Calculated properties

| Compound | Space group | System | Method | Remark | Result | experiment |
|---|---|---|---|---|---|---|
| Ca₂CuAl | Amm2 | - | r²SCAN | - | ρλ along the worst axis 30.4 ×10⁻¹⁶ Ω m² | - |
| η-Mn₃N₂ | I4/mmm | - | PET-OMat-S (machine-learned potential) | - | atomic volume 9.7 Å3/atom | - |
| Sr3Rh2Pd2As4 | P-3m1 | - | r²SCAN | - | volume-specific absorption cross-section σ_abs/V of a small sphere in H₂O (400–700 nm) 26 μm²/μm³; volume-specific absorption cross-section σ_abs/V of a small sphere in H₂O (700–1350 nm) 8.6 μm²/μm³ | - |
| CaZnCoF6 | P-31c | - | r2SCAN+U | - | mean phonon frequency ⟨ω⟩ for Ca atoms 226 cm^-1; mean phonon frequency ⟨ω⟩ for Zn atoms 191 cm^-1; mean phonon frequency ⟨ω⟩ for Co atoms 220 cm^-1; mean phonon frequency ⟨ω⟩ for F atoms 278 cm^-1 | - |
| I4/mmm SrGa4(101) on C2/m NbSb2(20-1) | - | - | r2SCAN+rVV10 | - | W_sep 1.35 J/m^2; shortest interatomic distance across the interface 2.63 angstrom; Φ(film) − Φ(substrate) -0.29 eV | - |
| Na₄Sr₃As₄ | Immm | - | r2SCAN + spin-orbit coupling | - | spin splitting ΔEVB 0.00 meV; VB spin-splitting coefficient α 0.00 eV Å; conduction-band spin splitting 0.00 meV; spin-splitting coefficient α for conduction electrons 0.00 eV Å | - |
| Ti₂MnIr | P4/mmm | - | r²SCAN | - | volume-specific absorption cross-section σ_abs/V of a small sphere in H₂O (400–700 nm) 7.4 μm²/μm³; volume-specific absorption cross-section σ_abs/V of a small sphere in H₂O (700–1350 nm) 2.2 μm²/μm³ | - |
| GeV2O6 | P-1 | - | r²SCAN | - | m(V) 0.80 μB | - |
| WMo₂CrN₄ | P6̄m2 | O incorporated on the N sublattice (next to 3 Mo and 3 W), 1 of 16 replaced | HSE | doubtful: the cells may differ in a second way, such as a distortion that only some of them made, so their differences needn't come from the stated change | D(E) averaged from about 0.4 eV below to about 0.4 eV above EF 0.313 states/eV per atom | - |
| SrAgSbTe₃ | P2₁/m | - | HSE | - | high-frequency dielectric constant 12.3; refraction index 3.50; linear birefringence 0.644; below-gap reflectance 0.309; electronic polarizability volume 35.5 Å³ per formula unit | - |
| Be9C3N2 | P2/m | - | r²SCAN | - | modulus of elasticity in shear 203 GPa; E 459 GPa | - |
| HgZn2S3 | Fdd2 | - | perturbation theory (r2SCAN) | - | ε∞ used in AMSET 6.4 | - |
| Br impurity in Cu | - | - | r²SCAN | - | change in stacking fault energy per unit solute concentration -8.72 mJ/m² per at.%; stacking fault energy at zero solute concentration 51.1 mJ/m²; misfit volume ΔV 11.8 Å3 | - |
| HgZn₃Se₂Te₂ | Pm | - | r²SCAN | - | atomic volume 27.2 Å3/atom | - |
| Ba₃Ag₂S₄ | C2/m | - | r2SCAN and r2SCAN+rVV10 | - | high-frequency dielectric constant 5.68; ionic dielectric constant 9.28; refraction index 2.38; linear birefringence 0.028; below-gap reflectance 0.167; electronic polarizability volume 34.3 Å³ per formula unit | - |
| CuBr₃ | R3̄m | - | PET-OMAD-S (machine-learned potential) | - | lowest zone-center optical phonon frequency (negative if imaginary) 35.98 cm^-1 | - |
| Tl2Mg(SeO4)2·6H2O | P21/c | - | r²SCAN | - | Tl root mean square displacement (1D RMSD) at 298 K 0.188 angstrom; Mg root mean square displacement (1D RMSD) at 298 K 0.132 angstrom; H root mean square displacement (1D RMSD) at 298 K 0.195 angstrom; Se root mean square displacement (1D RMSD) at 298 K 0.140 angstrom; O root mean square displacement (1D RMSD) at 298 K 0.178 angstrom | - |
| NaTlTiO₃ | C2/c | - | r²SCAN | - | energy above the ground-state hull 19 meV per atom; cohesive energy of the solid 5.08 eV per atom; calculated density 6.06 g cm⁻³; energy of formation including the spin-orbit interaction -2.323 eV per atom | - |
| Pt₂Si₃(0001)/MgF₂(110) | - | - | r2SCAN+rVV10 | - | shortest interatomic distance across the interface 1.87 angstrom; interfacial dipole 0.0949 eV | - |
| Cd₂Be₂S₃Se | Amm2 | at 7.5 GPa | r²SCAN | - | lattice constant a 3.610 angstrom; b lattice parameter 7.300 angstrom; lattice constant c 11.17 angstrom; calculated density 4.716 g cm⁻³; mean NN distance 2.200 angstrom; minimum distance from S to its nearest neighbors 2.092 angstrom | - |
| NiPd₄ | I4/mmm | - | r²SCAN | - | CIELAB lightness 87; a* (CIELAB colour) 1; CIE b* 3; CIE 1976 a,b chroma 3 | - |
| interface of Ga₀.₁₈₇₅Al₀.₈₁₂₅N with In₀.₁₂₅Al₀.₅₆₂₅Ga₀.₃₁₂₅N grown on GaN(0001) | - | - | HSE06 + spin-orbit coupling | - | band offset CBM(second layer) − CBM(first layer) -0.768 eV; calculated band gap of the first layer 4.669 eV; calculated band gap of the second layer 3.778 eV | - |
| ZnGeSe₂ | R3m | - | DFT-LDA | - | atomic volume 22.6 Å3/atom | - |
| CaMgRu2Ge2 | P4mm | - | r²SCAN | - | PDOS(EF) of calcium 3d orbitals per eV per atom of Ca 0.15; PDOS(EF) of ruthenium 4d orbitals per eV per atom of Ru 0.72; PDOS(EF) of germanium 4s orbitals per eV per atom of Ge 0.022; PDOS(EF) of germanium 4p orbitals per eV per atom of Ge 0.27 | - |
| Y₃C | C2/m | - | r2SCAN+D4 | - | calculated density 4.48 g cm⁻³; energy relative to competing phases 53 meV per atom; DOS(EF) 0.63 per eV per atom | - |
| TiP | P63/mmc | neutral P vacancy, site 2c at 1/3 2/3 0.25, P-rich | r²SCAN | - | defect formation energy 3.59 eV | - |
| hR3-CaSi₂ | - | - | r²SCAN | - | room-temperature resistivity 42.0 μΩ cm | resistivity 33.2 μΩ cm (3-layer polytype, polycrystal, 273 K) |
| SnSeO | P3₁ | biaxially strained by -1% in the (0001) plane | r²SCAN | - | atomic volume 25.0 Å3/atom | - |
| In6Sn | R-3 | - | r²SCAN | - | mean atoms-in-molecules (AIM) basin volume for In 26.5 Å3; mean atoms-in-molecules (AIM) basin volume for Sn 29.3 Å3 | - |
| TlGa2UBr8 | P2/m | - | r2SCAN+rVV10 | - | energy above the ground-state hull 187 meV per atom; cohesive energy of the solid 3.20 eV per atom; calculated density 4.69 g cm⁻³; energy of formation including the spin-orbit interaction -1.001 eV per atom | - |
| NiSnO₃ | R3̄ | uniaxial strain ε = -1.5% along [112̄0] | rigid-ion Morse (force field) | - | lowest zone-center optical phonon frequency (negative if imaginary) 147.4 cm^-1 | - |
| ZB GaAs | - | n-type conduction | HSE06 + spin-orbit coupling | - | Seebeck coefficient at 300 K and a carrier concentration of 1e+18 cm⁻³ -157 μV/K; Seebeck coefficient at 300 K and a carrier concentration of 1e+19 cm⁻³ -48 μV/K; Seebeck coefficient at 300 K and a carrier concentration of 1e+20 cm⁻³ -75 μV/K | - |